trigonal NaGaPH in P3m1 by DD-RSH-CAM → calculated band gap 2.86 eV
CUBICON-type Na$_{3}$VP$_{3}$O$_{9}$N by HSE06 → calculated band gap 3.43 eV
D019 YMg$_{3}$ by HSE06 → calculated band gap 0.00 eV
WMo2S2Te4 in P3m1, +1% uniaxial strain along [11-20] by LDA → calculated band gap 0.00 eV
monoclinic BeHgGe$_{2}$P$_{4}$ in C2 by B3LYP → calculated band gap 2.06 eV
monoclinic Na$_{5}$TaO$_{5}$ in C2/c by HSE06 → calculated band gap 4.12 eV
Ta$_{2}$V$_{0.083}$Ni$_{0.917}$O$_{6}$ in P4$_{2}$/mnm, random alloy by HSE06 → calculated band gap 1.62 eV
orthorhombic CdAlSbS in Pca2$_{1}$ by HSE06 → calculated band gap 1.86 eV
monoclinic Ni$_{3}$OF$_{5}$ in P2$_{1}$ by r2SCAN+U → calculated band gap 1.29 eV
monoclinic CsPdI$_{3}$ in C2/m by PBEsol → calculated band gap 1.06 eV
monoclinic C$_{24}$H$_{16}$N$_{2}$ in Cm by HSE06 → calculated band gap 3.71 eV
tetragonal RbAg$_{2}$SbS$_{4}$ in I$\bar{4}$2m by HSE06 → calculated band gap 1.36 eV
orthorhombic NbS$_{3}$ (niobium trisulfide) in Cmcm by r2SCAN+D3(BJ) → calculated band gap 0.00 eV; vs experimental value: NbS3 (type II, P21/m): band gap 0.38 eV (Peierls gap 2Δ of the charge-density-wave state)
orthorhombic NbON (niobium oxynitride) in Fdd2 by HSE06 → calculated band gap 2.16 eV; vs experimental value: NbON (P21/c): band gap 2.1 eV (film)
Hf2TiTe6 in C2/m by r2SCAN+rVV10 → calculated band gap 0.00 eV
monoclinic Sr$_{6}$Ca$_{7}$H$_{26}$ in C2/m by HSE06 → calculated band gap 2.97 eV
triclinic C$_{16}$H$_{13}$Cl in P$\bar{1}$ by HSE06 → calculated band gap 4.01 eV
orthorhombic LiAlSnS$_{4}$ in Imma by HSE06 → calculated band gap 1.79 eV
monoclinic SnSi$_{4}$O$_{9}$ in C2 by HSE06 → calculated band gap 4.54 eV
C8H26Al2N4 in P-1 by evGW0@r2SCAN → calculated band gap 6.41 eV
tetragonal Ta$_{8}$Ge in I4/mmm by r2SCAN → calculated band gap 0.00 eV
rhombohedral Mg$_{2}$Ti$_{3}$O$_{8}$ in R$\bar{3}$m by HSE06 → calculated band gap 4.20 eV
tetragonal RaAl$_{4}$ in I4/mmm by r2SCAN → calculated band gap 0.00 eV
hexagonal KLa$_{2}$S$_{3}$ in P6$_{3}$/mmc by HSE06 → calculated band gap 0.00 eV
LiSc4Co2 in R-3m, on the lattice of LiSc4Ir2 by HSE06 → calculated band gap 0.00 eV
monoclinic Y$_{2}$Rh$_{2}$Zn in C2/c by HSE06 → calculated band gap 0.00 eV
monoclinic KSmPdO$_{3}$ in C2/m by HSE06 (remark: 4f levels left out) → calculated band gap 2.36 eV
trigonal MgMnSnF$_{6}$ in P312 by HSE06 → calculated band gap 4.51 eV
orthorhombic Bi$_{2}$PaMoO$_{8}$ in Cmmm by HSE06 → calculated band gap 1.86 eV
orthorhombic SrLaAgSSe$_{2}$ in Cmcm by PBEsol → calculated band gap 1.54 eV
BiTeI in P3m1 by HSE06 → calculated band gap 1.72 eV; vs experimental value: optical gap 0.45 eV (295 K, indirect edge, includes energy of participating phonon, absorption edge)
ScTiSbO6 in P-31c by r2SCAN → calculated band gap 3.19 eV